First-principles data

Br5 I1 Rb2 V1 [Imm2]
functional: hybrid DFT (HSE06)
sizes of the largest moments within atomic spheres (V): 1.05 μB

Al1 Y1 [Cmcm]
functional: DFT (r2SCAN)
bulk modulus: 64 GPa

O6 P2 Pd1 [Pmna]
functional: r2SCAN+rVV10
formation energy: -1.90 eV/atom

Fe5 Ge1 Pt6 [Immm]
functional: DFT (r2SCAN)
volume: 14.1 Å³/atom

Zr2AuC [Cmcm]
functional: DFT (r2SCAN)
permittivity at 633 nm (ε1): 4.4
permittivity at 633 nm (ε2): 16

Ca2 Ir1 Pd1 Sn4 [Amm2]
functional: DFT (r2SCAN)
elastic constant (C11): 100 GPa
elastic constant (C12): 81.9 GPa
elastic constant (C13): 40.1 GPa
elastic constant (C22): 141 GPa
elastic constant (C23): 42.2 GPa
elastic constant (C33): 102 GPa

Hf3Zr4TaN8 [R-3m]
functional: DFT (r2SCAN)
width of hyperbolic range: 0.00 eV
mean interband ε2 from 800 to 2500 nm: 19

Na2 Ni1 O4 Rh1 [P2/m]
functional: r2SCAN+U
states at the Fermi level per eV per atom of its element (Ni 3d): 0.14
states at the Fermi level per eV per atom of its element (Rh 4d): 1.37
states at the Fermi level per eV per atom of its element (O 2p): 0.28

wurtzite CdTe [P63mc]
functional: CHGNet 0.3.0 (machine-learned potential)
volume: 36.6 Å³/atom
experimental value: CdTe (F-43m): volume = 34.01 Å³/atom (diffraction)

Ba3 Cr1 O6 [Cmc2<sub>1</sub>]
functional: r2SCAN+SOC
remark: The undoped crystal's own electrons and holes change the coefficient by 10 μV/K or more up to 10¹⁸ per cm³ at 600 K and up to 10¹⁹ at 900 K, and the second set's often at heavier doping and lower temperature too. Those values hang on the gap, and on giving electrons and holes the same relaxation time. r2SCAN usually makes a gap too narrow. HSE06 gives these bands a gap of 1.86 eV
undoped Seebeck coefficient (a, 600 K): -878 μV/K
undoped Seebeck coefficient (a, 900 K): -513 μV/K
undoped Seebeck coefficient (b, 600 K): -880 μV/K
undoped Seebeck coefficient (b, 900 K): -577 μV/K
undoped Seebeck coefficient (c, 600 K): 810 μV/K
undoped Seebeck coefficient (c, 900 K): 553 μV/K

Ce1 Fr3 O8 P2 [P-3m1]
functional: r2SCAN+U
electron mass (in the ab plane): 19 m_e

Ge1 Ni1 Zn1 [P4/nmm]
functional: DFT (LDA)
remark: doubtful: it includes the strain energy of another functional's geometry
formation energy: -0.21 eV/atom

Ba1 Cl4 Hg1 Mn1 [P2<sub>1</sub>/m]
functional: r2SCAN+U+rVV10
magnetic moment: 0.00 μB/atom

Cr1 Cs2 S1 Se2 [C2/c]
functional: r2SCAN+rVV10
quadrupole coupling size (S): 11.8 MHz
highest NQR line (S): 5.97 MHz

Na2LiAg3C6 [R32], +1.5% uniaxial strain along [11-20]
functional: DFT (r2SCAN)
computed smallest direct gap: 2.628 eV

Sr2Mn3As2O2 [I4/mmm], (001) surface, ending in half a plane of Sr over MnO2
functional: DFT (r2SCAN)
work function: 2.36 eV

K3 Pa3 Pu1 Te8 [R-3m]
functional: r2SCAN+rVV10
nearest neighbours (Pa–Te): 3.11 Å
nearest neighbours (Pu–Te): 3.18 Å
nearest neighbours (K–Te): 3.47 Å

Al1 Fe2 [I4<sub>1</sub>/amd]
functional: PBEsol+SOC
magnetic moment: 1.40 μB/atom

In2 S1 Se2 [I4<sub>1</sub>md]
functional: DFT (r2SCAN)
lattice thermal conductivity in its best direction at 300 K by the Boltzmann equation in r2SCAN: 1.40 W/(m K)

Mo2 W1 [P-1], (010) biaxial strain, ε<sub>∥</sub> = +3%, ε<sub>⊥</sub> = 0
functional: PET-MAD-S 1.6 (machine-learned potential)
lowest optical phonon at the zone centre (negative if imaginary): 95.75 cm⁻¹

Ag3 La1 [Pmmn]
functional: DFT (r2SCAN)
electrons per atom (filled shells, La 5d): 2.3
band centre from the Fermi level (filled shells, La 5d): -2.11 eV
electrons per atom (filled shells, La 4f): 0.1
band centre from the Fermi level (filled shells, La 4f): -2.50 eV
electrons per atom (filled shells, Ag 4d): 9.8
band centre from the Fermi level (filled shells, Ag 4d): -5.01 eV

Tl2Cu2SeS3 [C2]
functional: DFT (r2SCAN)
field gradient Vzz (Se): -20.5 ×10²¹ V/m²
field gradient's asymmetry (Se): 0.34

In7 Te10 [R32], at a temperature of 300 K
functional: r2SCAN+rVV10
frequency below which heat is carried (50%): 12 cm-1
frequency below which heat is carried (90%): 38 cm-1

Au8 Mg1 [I4/mmm]
functional: DFT (r2SCAN)
unscreened plasma energy of free electrons: 7.53 eV
least unscreened plasma energy over polarisations: 7.42 eV
plasmonic quality −ε1/ε2 at 633 nm: 3.3
sunlight absorbed by an opaque piece: 21 %
daylight through a 10 nm film: 56 %
width of hyperbolic range: 0.00 eV